Tables give the first ionisation energy of tungsten as 7.86 eV.

Americium has a first ionisation energy of 5.97 eV.

Zinc has a first ionisation energy of 9.39 eV.

Rubidium has a first ionisation energy of 4.18 eV.